r²SCAN predicts that Ru2SnP in Pmmn has a Vzz at the P nucleus of 2.44 ×10²¹ V/m² and an EFG asymmetry (P) of 0.19. HSE gives ordered Hg0.25Mg0.75S0.75Te0.25 in P3m1 a theoretical minimum direct energy gap of 0.876 eV. HSE gives interstitial H in Sn7GeO16 in Immm an ε(+/0) − Ev of 2.81 eV and an Ec − ε(+/0) of 0.02 eV. SevenNet-0 (machine-learned potential) gives Li3AgSn2O6 in P2_1 a compression modulus of 56 GPa. r2SCAN+U+rVV10 gives RbLiCoCl4 in P2_1/m a Vzz at the Rb nucleus of -1.37 ×10²¹ V/m², an EFG asymmetry (Rb) of 0.75, a Rb quadrupolar coupling constant CQ (absolute value) of 4.41 MHz, a highest nuclear quadrupole resonance frequency of rubidium of 2.40 MHz, a Vzz at the Li nucleus of 0.016 ×10²¹ V/m² and an EFG asymmetry (Li) of 0.86. r2SCAN+rVV10 gives C12H14N4O6 in P-1 a 2p orbital population per N atom (occupied states) of 3.3 and a VBM-referenced center of mass of the occupied N 2p partial DOS of -5.54 eV. HSE predicts that the Al_Zn defect in wurtzite zinc sulfide in P6_3mc has an ε(+/0) − Ev of 3.40 eV and an Ec − ε(+/0) of 0.04 eV. When ZnS (phase not stated) is measured, the defect level below the conduction band is 100 meV (for Al, donor). r2SCAN+rVV10 gives Cd2P2Se6 in R-3 a volume per atom of 24.8 A^3/atom. GW (G0W0 from HSE06) gives α-nitrogen in Pa-3 a theoretical minimum direct energy gap of 14.23 eV. As measured, N2 (Pa-3) has an optical gap of 8.5 eV (film, 6 K, VUV absorption). HISS gives Co5Al7 in Amm2 (+4.5% shear strain between [100] and [010]) (remark: doubtful: the cells may be in different spin or electronic states, so their differences needn't come from the stated change) a mean density of states in a window of roughly ±0.4 eV centred on EF of 0.227 states/eV per atom, a spin polarisation in the vicinity of the Fermi level of -12.61 % and a largest on-site spin moment of 1.614 Bohr magnetons. GAM gives the (100) surface of Ta4W in I4/m (10.9 Å film) a mean density of states in a window of roughly ±0.2 eV centred on EF of 0.997 states/eV per atom. HSE gives Rb2Hg2IrO6 in P-1 a theoretical direct band gap of 1.95 eV. r²SCAN gives Ag3In in Pmm2 a Vzz at the In nucleus of 3.25 ×10²¹ V/m², an EFG asymmetry (In) of 0.04, an In quadrupolar coupling constant CQ (absolute value) of 60.7 MHz and a highest nuclear quadrupole resonance frequency of indium of 10.1 MHz. r2SCAN+rVV10 with HSE06 band edges gives As on Ge's site in Ge8Se7S in P-1 (site 2i at 0.35 0.46 0.12) an ε(+/-) − Ev of 0.88 eV and an Ec − ε(+/-) of 0.53 eV. r²SCAN predicts that Ag2CdSiTe4 in I-4 has a ΔHf of -0.23 eV per atom. HSE gives PbZn2HgSe2Te2 in Cm (remark: without LO-TO splitting) a top zone-centre optical mode of 208 1/cm.